Calculated properties

hexagonal ordered Na0.5Li0.5O (P63/mmc, no. 194) was studied in CAM-B3LYP, where its calculated band gap equals 7.01 eV.
Hole-type charge carriers in monoclinic Y2(CN2)3 (C2/m, no. 12) was studied in HSE06 with spin–orbit coupling, where its highest power factor over relaxation time (300 K) equals 9.2 ×10¹⁰ W/(m K² s), its highest power factor over relaxation time (600 K) equals 19 ×10¹⁰ W/(m K² s) and its highest power factor over relaxation time (900 K) equals 26 ×10¹⁰ W/(m K² s).
Within DFT-r2SCAN, hexagonal BaPd3Pt2 (P6/mmm, no. 191) is found to have a nearest neighbours (Pd–Pt) of 2.68 Å and a nearest neighbours (Ba–Pt) of 3.25 Å.
amorphous aluminum hafnium zirconium silicon oxide (Al0.47Hf0.2Zr0.19Si0.14O1.765) was studied in r2SCAN+rVV10 (remark: a learned potential made the glass; this method failed its lab check; its conductivities tend to be low), where its Allen-Feldman thermal conductivity at 300 K equals 0.929 W/(m K) and its thermal diffusivity at 300 K equals 0.383 mm²/s.
Within DFT-r2SCAN, tetragonal Zr2CoNiIr2Al2 (P-4m2, no. 115) is found to have an elastic constant (C11) of 294 GPa, an elastic constant (C12) of 115 GPa, an elastic constant (C13) of 160 GPa, an elastic constant (C33) of 249 GPa, an elastic constant (C44) of 85.9 GPa and an elastic constant (C66) of 42.7 GPa.
tetragonal CaHfNi2 (P4/mmm, no. 123) was studied in DFT-PBEsol, where its resistivity times mean free path, ρλ (mean over directions) equals 11.84 10⁻¹⁶ Ω m², its resistivity times mean free path, ρλ (in the basal plane) equals 10.88 10⁻¹⁶ Ω m², its resistivity times mean free path, ρλ (along c) equals 14.39 10⁻¹⁶ Ω m², its Poisson's ratio (Hill average) equals 0.292, its longitudinal speed of sound in a polycrystal equals 4.213 km/s and its transverse speed of sound in a polycrystal equals 2.284 km/s.
Within DFT-r2SCAN, tetragonal ordered Cd0.2Zn0.8Te (I-4, no. 82) is found to have a net magnetic moment of 0.00 μB per atom.
monoclinic CuCrF5 (C2/c, no. 15) was studied in r2SCAN+U, where its mean Bader charge (Cu) equals 1.51 e, its mean Bader charge (Cr) equals 2.10 e and its mean Bader charge (F) equals -0.72 e.
Within DFT-r2SCAN, monoclinic La2CoGe (P21/m, no. 11) is found to have a plasma frequency of 1.88 eV, a rms Fermi velocity of 2.29 ×10⁵ m/s, a resistivity times mean free path of 36.9 ×10⁻¹⁶ Ω m², a lowest plasma frequency of 1.56 eV, a highest plasma frequency of 2.08 eV and a resistivity times mean free path along best axis of 31.8 ×10⁻¹⁶ Ω m².
Within r2SCAN+rVV10 with HSE06 band edges, an O atom occupying an As lattice site in monoclinic Ba2Sr3As4 (P21/c, no. 14) (4e position (0.4, 0.53, 0.68), grown under conditions most conducive to this defect) is found to have a formation energy with Fermi level at valence band top (charge -1) of 2.46 eV.
tetragonal TiNi5Zn2 (I4/mmm, no. 139) was studied in DFT-r2SCAN, where its width of hyperbolic range equals 0.00 eV and its mean interband ε2 from 800 to 2500 nm equals 41.
Within r2SCAN+rVV10, monoclinic ZnIn2Se2S2 (C2, no. 5) is found to have an electron density of states mass of 0.18 m_e, an effective density of conduction states at 300 K of 1.9e+18 per cm³, a distance to the next conduction band of 1.39 eV, a hole mass of 0.54 m_e, a hole density of states mass of 0.97 m_e and an effective density of valence states at 300 K of 2.4e+19 per cm³.
Ti5Si3N (P63/mcm) was studied in DFT-r2SCAN, where its nearest neighbours (Ti–N) equals 2.13 Å, its nearest neighbours (Ti–Si) equals 2.58 Å and its nearest neighbours (Ti–Ti) equals 2.58 Å.
Within DFT (LDA), tetragonal BaRuAs (P4/nmm, no. 129) (with the lattice vectors of BaRuP) is found to have a density of states within about 0.2 eV of the Fermi level of 0.713 states/eV per atom.
Within DFT-r2SCAN, hexagonal Sr2AuGa3 (P-6m2, no. 187) is found to have a calculated band gap with spin-orbit coupling of 0.00 eV.
Within r2SCAN+rVV10 with HSE06 band edges, S on Ge's site in delta-GeS2 (I41/acd) (in the growth that favours it most) is found to have a formation energy with Fermi level in mid gap of 2.40 eV.
triclinic C16H28N2O4 (P-1, no. 2) was studied in r2SCAN+rVV10, where its formation energy equals -0.24 eV per atom.
Within DFT-r2SCAN, triclinic TlYNbO2 (P1, no. 1) is found to have a volume of 18.1 Å³ per atom.
Within DFT-r2SCAN, orthorhombic Sr2Pd4In5 (Fmmm, no. 69) is found to have a reflectance (450 nm) of 47 %, a reflectance (550 nm) of 57 %, a reflectance (633 nm) of 61 % and a reflectance (650 nm) of 62 %.
Pd3Pt2Ag (P4/mmm) was studied in DFT-r2SCAN, where its mean Bader basin volume (Pd) equals 14.7 Å³, its mean Bader basin volume (Pt) equals 16.3 Å³ and its mean Bader basin volume (Ag) equals 15.5 Å³.
Within r2SCAN+rVV10, triclinic C32H32CuN2O10 (P-1, no. 2) is found to have a magnetisation of 0.016 T.
Within DFT-r2SCAN, monoclinic PbTi3O7 (P21/m, no. 11) is found to have an elastic constant (C46) of -18.8 GPa.
Within HSE06 with spin–orbit coupling, In0.125Ga0.875N/Al0.3125Ga0.6875N grown on GaN(0001) (remark: this method failed a lab check: barrier for holes) is found to have a hole barrier from the first layer into the second of 0.370 eV.
9R-BaRuO3 was studied in PET-MAD-S 1.6 (machine-learned potential) (remark: without LO-TO splitting), where its highest zone-center phonon frequency equals 619 cm⁻¹. Measurements on BaRuO3 (R-3m) find a highest zone-centre phonon of 625 cm⁻¹ (9-layer polytype, single crystal, 300 K, Raman scattering).
the Sc(0001)/1L SnS2 contact was studied in r2SCAN+rVV10 with HSE06 band edges (remark: the sheet didn't stay whole; this method failed a lab check: a barrier's change between two contacts, against spectra), where its electron barrier equals 1.029 eV and its hole barrier equals 1.435 eV.
CuAu-ordered CuInS2 (+3% isotropic strain within the (110) plane) was studied in SevenNet-l3i5+D3(BJ) (machine-learned potential) (remark: without LO-TO splitting), where its highest zone-center phonon frequency equals 294 cm⁻¹. As measured, unstrained CuInS2 (I-42d) has a highest zone-centre phonon of 328 cm⁻¹ (infrared spectroscopy).
a Ho(0001)/ZrSe2(0001) stack was studied in r2SCAN+rVV10 with HSE06 band edges (remark: this method failed a lab check: a barrier's change between two metals on one substrate; 4f levels left out), where its electron barrier equals 0.15 eV and its hole barrier equals 0.70 eV.
Within DFT-r2SCAN, orthorhombic SrPdAl (Pnma, no. 62) is found to have a states at the Fermi level of 0.46 per eV per atom.
Within HSE06+D3, orthorhombic C5H7Br2N5 (Pnma, no. 62) is found to have a volume of 11.8 Å³ per atom.
monoclinic AgRhCl6 (C2/m, no. 12) was studied in r2SCAN+rVV10, where its volume equals 24.6 Å³ per atom.
Within GFN1-xTB (tight binding), orthorhombic Si2CN4 (Aea2, no. 41) (-1.5% isotropic strain within the (010) plane) is found to have a mean electron effective mass of 1.57 electron masses.
GaN/Al0.375Ga0.625N grown on AlN(0001) was studied in HSE06 with spin–orbit coupling (remark: this method failed a lab check: barrier for holes), where its hole barrier from the first layer into the second equals 0.356 eV.